{"formula": "fcc La", "sg": "Fm-3m", "measured": "volume = 37.03 Å³/atom (diffraction)", "xc": "PET-OMAD-S (machine-learned potential)", "volume [Å³ per atom]": 33.8}
{"formula": "wurtzite indium phosphide", "sg": "P6_3mc", "measured": "InP (F-43m): volume = 25.03 Å³/atom (diffraction)", "xc": "DFT (LDA)", "volume [Å³ per atom]": 24.7}
{"formula": "Tm2AlB6", "sg": "Pbam", "xc": "DFT-r2SCAN", "volume [Å³ per atom]": 10.4}
{"formula": "Eu3Lu4O9", "sg": "C2/m", "xc": "DFT-r2SCAN", "volume [Å³ per atom]": 14.3}
{"formula": "monoclinic technetium dioxide", "xc": "DFT-r2SCAN", "volume [Å³ per atom]": 10.8}
{"formula": "zinc-blende silicon carbide", "case": "+2.4% uniaxial strain along [110]", "measured": "unstrained SiC (F-43m): volume = 10.35 Å³/atom (diffraction)", "xc": "EDIP (force field)", "volume [Å³ per atom]": 10.5}
{"formula": "TiV2I6", "sg": "P-3m1", "xc": "r2SCAN+U+rVV10", "volume [Å³ per atom]": 33.1}
{"formula": "NaRh2GeAs", "sg": "Pnma", "xc": "DFT-PBEsol", "volume [Å³ per atom]": 17.4}
{"formula": "L12 AuCu3", "measured": "volume = 13.08 Å³/atom (diffraction)", "xc": "DFT-PBEsol", "volume [Å³ per atom]": 12.8}
{"formula": "HfSnS3", "sg": "Pnma", "measured": "volume = 23.42 Å³/atom (diffraction)", "xc": "r2SCAN+rVV10", "volume [Å³ per atom]": 23.7}
{"formula": "Li5Bi6", "sg": "Immm", "xc": "r2SCAN+rVV10", "volume [Å³ per atom]": 24.8}
{"formula": "GaAl5PSb4As", "sg": "Pm", "xc": "DFT-PBE", "volume [Å³ per atom]": 27.3}
{"formula": "cesium tungstate", "sg": "Pnma", "xc": "DFT-r2SCAN", "volume [Å³ per atom]": 23.5}
{"formula": "LiNbI2Br4", "sg": "P1", "xc": "HSEsol", "volume [Å³ per atom]": 31.8}
{"formula": "sulfur dibromide", "sg": "R-3", "xc": "r2SCAN+D4", "volume [Å³ per atom]": 30.9}
{"formula": "thorium monotelluride", "sg": "P6_3/mmc", "measured": "ThTe (Pm-3m): volume = 28.02 Å³/atom (diffraction)", "xc": "r2SCAN+rVV10", "volume [Å³ per atom]": 30.8}
{"formula": "bismuth oxyfluoride", "sg": "P4/mmm", "measured": "BiOF (P4/nmm): volume = 14.66 Å³/atom (diffraction)", "xc": "DFT-PBE", "volume [Å³ per atom]": 16.3}
{"formula": "rock-salt zirconium monoboride", "xc": "DFT-PBEsol", "volume [Å³ per atom]": 14.4}
{"formula": "NiB", "sg": "Cmcm", "case": "+1% biaxial strain in the (001) plane", "measured": "unstrained NiB (Cmcm): volume = 8.02 Å³/atom (diffraction)", "xc": "rev-vdW-DF2", "volume [Å³ per atom]": 8.1}
{"formula": "Cr3F7", "sg": "P21/m", "xc": "r2SCAN+U", "volume [Å³ per atom]": 13.0}
{"formula": "monoclinic aluminum niobate", "sg": "C2/m", "xc": "DFT-r2SCAN", "volume [Å³ per atom]": 11.8}
{"formula": "Hf2TaTc2Ir", "sg": "P4/mmm", "xc": "DFT-PBEsol", "volume [Å³ per atom]": 16.4}
{"formula": "perovskite KMgF3", "sg": "Pm-3m", "case": "+2.4% biaxial strain in the (001) plane", "measured": "unstrained KMgF3 (Pm-3m): volume = 12.70 Å³/atom (diffraction)", "xc": "WC", "volume [Å³ per atom]": 13.2}
{"formula": "NaTaOCl4", "sg": "C2", "xc": "r2SCAN+rVV10", "volume [Å³ per atom]": 22.2}
{"formula": "FeGeSe2", "sg": "Pmn21", "xc": "DFT-r2SCAN", "volume [Å³ per atom]": 24.1}
{"formula": "KCuAu2S2", "sg": "C2/m", "xc": "DFT-r2SCAN", "volume [Å³ per atom]": 25.6}
{"formula": "GeSb4Te4", "sg": "P-3m1", "xc": "r2SCAN+D4", "volume [Å³ per atom]": 31.1}
{"formula": "RbNdO2", "sg": "R-3m", "measured": "volume = 18.70 Å³/atom (diffraction)", "xc": "DFT-r2SCAN", "volume [Å³ per atom]": 18.9}
{"formula": "LaRu2", "sg": "P6/mmm", "measured": "LaRu2 (Fd-3m): volume = 19.05 Å³/atom (diffraction)", "xc": "DFT-PBEsol", "volume [Å³ per atom]": 21.9}
{"formula": "BaAg2S2", "sg": "P-3m1", "measured": "volume = 23.97 Å³/atom (diffraction)", "xc": "HSEsol", "volume [Å³ per atom]": 23.1}
{"formula": "zircon-type lutetium phosphate", "measured": "volume = 11.45 Å³/atom (diffraction)", "xc": "AM05", "volume [Å³ per atom]": 11.5}
{"formula": "Ca2TcAs2", "sg": "Ibam", "xc": "DFT-r2SCAN", "volume [Å³ per atom]": 24.1}